Calculated properties

With DFT-PBEsol, we obtain for antiperovskite Ca3TlN an electron-phonon resistivity at room temperature along the direction of highest conductivity of 37.86 μΩ·cm and a ratio of the largest to the smallest principal resistivity of 1.00. Calculations on tetragonal BaMg2Ge2 (I4/mmm) with DFT-PBEsol yield an electron-phonon resistivity at room temperature along the direction of highest conductivity of 49.77 μΩ·cm, a ratio of the largest to the smallest principal resistivity of 1.23, a phonon-limited electrical resistivity at 77 K from the Ziman formula of 10.47 μΩ·cm, a temperature coefficient of the phonon-limited resistivity at room temperature of 0.35 % per K, an electron mean free time in the Drude model at room temperature of 13.1 fs and a ħω_p (PBEsol) of 2.56 eV. Calculations on alpha-Ta2C (P-3m1) with DFT-PBEsol yield an electron-phonon resistivity at room temperature along the direction of highest conductivity of 12.94 μΩ·cm, a ratio of the largest to the smallest principal resistivity of 1.23 and a 300 K nanowire resistivity for a square cross section 8 nm on a side of 40.7 μΩ·cm. With DFT-PBEsol, we obtain for hexagonal Sr2Zn2I (P6_3/mmc) an electron-phonon resistivity at room temperature along the direction of highest conductivity of 21.42 μΩ·cm, a ratio of the largest to the smallest principal resistivity of 133.56, a phonon-limited electrical resistivity at 77 K from the Ziman formula of 6.29 μΩ·cm, a temperature coefficient of the phonon-limited resistivity at room temperature of 0.35 % per K, an electron mean free time in the Drude model at room temperature of 13.9 fs and a ħω_p (PBEsol) of 3.32 eV. With DFT-PBEsol, we obtain for rock salt SnSb (Fm-3m) an electron-phonon resistivity at room temperature along the direction of highest conductivity of 9.11 μΩ·cm, a ratio of the largest to the smallest principal resistivity of 1.00, a phonon-limited electrical resistivity at 77 K from the Ziman formula of 1.85 μΩ·cm, a temperature coefficient of the phonon-limited resistivity at room temperature of 0.34 % per K, an electron mean free time in the Drude model at room temperature of 6.8 fs and a ħω_p (PBEsol) of 8.91 eV. Calculations on hexagonal TiBeSi (P6_3/mmc) with DFT-PBEsol yield an electron-phonon resistivity at room temperature along the direction of highest conductivity of 9.82 μΩ·cm, a ratio of the largest to the smallest principal resistivity of 1.54, a phonon-limited electrical resistivity at 77 K from the Ziman formula of 1.02 μΩ·cm, a temperature coefficient of the phonon-limited resistivity at room temperature of 0.432 % per K, an electron mean free time in the Drude model at room temperature of 32.3 fs and a ħω_p (PBEsol) of 3.44 eV. With DFT-r2SCAN, we obtain for hexagonal SrIn2 (P6_3/mmc) an electron-phonon resistivity at room temperature along the direction of highest conductivity of 35.00 μΩ·cm, a ratio of the largest to the smallest principal resistivity of 2.26, a r2SCAN electron-phonon resistivity at 77 K in the Ziman approximation of 8.76 μΩ·cm, a r2SCAN phonon-limited TCR at room temperature of 0.345 % per K, an electron transport lifetime τ_tr at room temperature (Drude model, r2SCAN) of 43.9 fs and a Drude plasma frequency calculated with r2SCAN of 1.61 eV. Calculations on trigonal MgPt2Al2 (P-3m1) with DFT-PBEsol yield an electron-phonon resistivity at room temperature along the direction of highest conductivity of 8.28 μΩ·cm, a ratio of the largest to the smallest principal resistivity of 1.14, a phonon-limited electrical resistivity at 77 K from the Ziman formula of 1.36 μΩ·cm, a temperature coefficient of the phonon-limited resistivity at room temperature of 0.37 % per K, an electron mean free time in the Drude model at room temperature of 14.3 fs and a ħω_p (PBEsol) of 6.30 eV. With DFT-PBEsol, we obtain for hexagonal ThGa2 (P6/mmm) an electron-phonon resistivity at room temperature along the direction of highest conductivity of 15.54 μΩ·cm, a ratio of the largest to the smallest principal resistivity of 1.61, a phonon-limited electrical resistivity at 77 K from the Ziman formula of 3.38 μΩ·cm, a temperature coefficient of the phonon-limited resistivity at room temperature of 0.35 % per K, an electron mean free time in the Drude model at room temperature of 37.0 fs and a ħω_p (PBEsol) of 2.73 eV. With DFT-r2SCAN, we obtain for monoclinic IrTe2 (C2/m) an electron-phonon resistivity at room temperature along the direction of highest conductivity of 20.91 μΩ·cm, a ratio of the largest to the smallest principal resistivity of 4.07, a r2SCAN electron-phonon resistivity at 77 K in the Ziman approximation of 5.29 μΩ·cm, a r2SCAN phonon-limited TCR at room temperature of 0.354 % per K, an electron transport lifetime τ_tr at room temperature (Drude model, r2SCAN) of 36.8 fs and a Drude plasma frequency calculated with r2SCAN of 2.10 eV. As measured, IrTe2 (P-3m1) has a plasma energy of 4.84 eV (single crystal, in the basal plane, 300 K, reflectance). With DFT-r2SCAN, we obtain for rhombohedral CaLa2Si2Te2 (R-3m) an electron-phonon resistivity at room temperature along the direction of highest conductivity of 37.46 μΩ·cm, a ratio of the largest to the smallest principal resistivity of 36.82, a r2SCAN electron-phonon resistivity at 77 K in the Ziman approximation of 6.86 μΩ·cm, a r2SCAN phonon-limited TCR at room temperature of 0.38 % per K, an electron transport lifetime τ_tr at room temperature (Drude model, r2SCAN) of 7.4 fs and a Drude plasma frequency calculated with r2SCAN of 3.45 eV. With DFT-PBEsol, we obtain for antiperovskite Sc3InN (Pm-3m) an electron-phonon resistivity at room temperature along the direction of highest conductivity of 19.54 μΩ·cm, a ratio of the largest to the smallest principal resistivity of 1.00, a phonon-limited electrical resistivity at 77 K from the Ziman formula of 1.46 μΩ·cm, a temperature coefficient of the phonon-limited resistivity at room temperature of 0.43 % per K, an electron mean free time in the Drude model at room temperature of 28.4 fs and a ħω_p (PBEsol) of 2.97 eV. Calculations on Ca2MgPt3 (R-3m) with DFT-PBEsol yield an electron-phonon resistivity at room temperature along the direction of highest conductivity of 8.84 μΩ·cm, a ratio of the largest to the smallest principal resistivity of 1.94 and a 300 K nanowire resistivity for a square cross section 8 nm on a side of 21.7 μΩ·cm. With DFT-PBEsol, we obtain for cubic RhIrGa2 (Fm-3m) an electron-phonon resistivity at room temperature along the direction of highest conductivity of 14.03 μΩ·cm, a ratio of the largest to the smallest principal resistivity of 1.00, a phonon-limited electrical resistivity at 77 K from the Ziman formula of 2.66 μΩ·cm, a temperature coefficient of the phonon-limited resistivity at room temperature of 0.35 % per K, an electron mean free time in the Drude model at room temperature of 12.7 fs and a ħω_p (PBEsol) of 5.23 eV. With DFT-PBEsol, we obtain for trigonal KYGe4 (P-3m1) an electron-phonon resistivity at room temperature along the direction of highest conductivity of 34.72 μΩ·cm, a ratio of the largest to the smallest principal resistivity of 4.36, a phonon-limited electrical resistivity at 77 K from the Ziman formula of 8.25 μΩ·cm, a temperature coefficient of the phonon-limited resistivity at room temperature of 0.36 % per K, an electron mean free time in the Drude model at room temperature of 22.6 fs and a ħω_p (PBEsol) of 2.15 eV. Calculations on hexagonal PrPd2Al3 (P6/mmm) with DFT-r2SCAN yield an electron-phonon resistivity at room temperature along the direction of highest conductivity of 13.68 μΩ·cm, a ratio of the largest to the smallest principal resistivity of 1.21, a r2SCAN electron-phonon resistivity at 77 K in the Ziman approximation of 2.49 μΩ·cm, a r2SCAN phonon-limited TCR at room temperature of 0.364 % per K, an electron transport lifetime τ_tr at room temperature (Drude model, r2SCAN) of 10.2 fs and a Drude plasma frequency calculated with r2SCAN of 5.55 eV. With DFT-PBEsol, we obtain for rhombohedral PtCuBe3Zn (R3m) an electron-phonon resistivity at room temperature along the direction of highest conductivity of 11.91 μΩ·cm, a ratio of the largest to the smallest principal resistivity of 1.17, a phonon-limited electrical resistivity at 77 K from the Ziman formula of 1.42 μΩ·cm, a temperature coefficient of the phonon-limited resistivity at room temperature of 0.42 % per K, an electron mean free time in the Drude model at room temperature of 10.9 fs and a ħω_p (PBEsol) of 6.00 eV. Calculations on Zr2TiN3 (I4/mmm) with DFT-PBEsol yield an electron-phonon resistivity at room temperature along the direction of highest conductivity of 22.91 μΩ·cm, a ratio of the largest to the smallest principal resistivity of 1.20 and a 300 K nanowire resistivity for a square cross section 8 nm on a side of 31.3 μΩ·cm. With DFT-r2SCAN, we obtain for AlB2-type YB2 an electron-phonon resistivity at room temperature along the direction of highest conductivity of 14.10 μΩ·cm, a ratio of the largest to the smallest principal resistivity of 1.11, a r2SCAN electron-phonon resistivity at 77 K in the Ziman approximation of 1.00 μΩ·cm, a r2SCAN phonon-limited TCR at room temperature of 0.481 % per K, an electron transport lifetime τ_tr at room temperature (Drude model, r2SCAN) of 12.4 fs and a Drude plasma frequency calculated with r2SCAN of 5.21 eV. Calculations on hexagonal YCuSn (P6_3mc) with DFT-PBEsol yield an electron-phonon resistivity at room temperature along the direction of highest conductivity of 16.97 μΩ·cm and a ratio of the largest to the smallest principal resistivity of 2.97. With DFT-PBEsol, we obtain for LuIn3 (Pm-3m) an electron-phonon resistivity at room temperature along the direction of highest conductivity of 11.53 μΩ·cm, a ratio of the largest to the smallest principal resistivity of 1.00 and a 300 K nanowire resistivity for a square cross section 8 nm on a side of 25.8 μΩ·cm. With DFT-PBEsol, we obtain for cubic Li2MgSn (Fm-3m) an electron-phonon resistivity at room temperature along the direction of highest conductivity of 17.64 μΩ·cm, a ratio of the largest to the smallest principal resistivity of 1.00, a phonon-limited electrical resistivity at 77 K from the Ziman formula of 3.23 μΩ·cm, a temperature coefficient of the phonon-limited resistivity at room temperature of 0.36 % per K, an electron mean free time in the Drude model at room temperature of 12.4 fs and a ħω_p (PBEsol) of 4.73 eV. Calculations on fluorite-type ScH2 (Fm-3m) with DFT-PBEsol yield an electron-phonon resistivity at room temperature along the direction of highest conductivity of 11.08 μΩ·cm, a ratio of the largest to the smallest principal resistivity of 1.00, a phonon-limited electrical resistivity at 77 K from the Ziman formula of 0.78 μΩ·cm, a temperature coefficient of the phonon-limited resistivity at room temperature of 0.456 % per K, an electron mean free time in the Drude model at room temperature of 19.3 fs and a ħω_p (PBEsol) of 4.79 eV. With DFT-r2SCAN, we obtain for tetragonal Lu2TcAg (P4/mmm) an electron-phonon resistivity at room temperature along the direction of highest conductivity of 9.69 μΩ·cm, a ratio of the largest to the smallest principal resistivity of 2.99, a r2SCAN electron-phonon resistivity at 77 K in the Ziman approximation of 3.29 μΩ·cm, a r2SCAN phonon-limited TCR at room temperature of 0.35 % per K, an electron transport lifetime τ_tr at room temperature (Drude model, r2SCAN) of 14.4 fs and a Drude plasma frequency calculated with r2SCAN of 4.42 eV.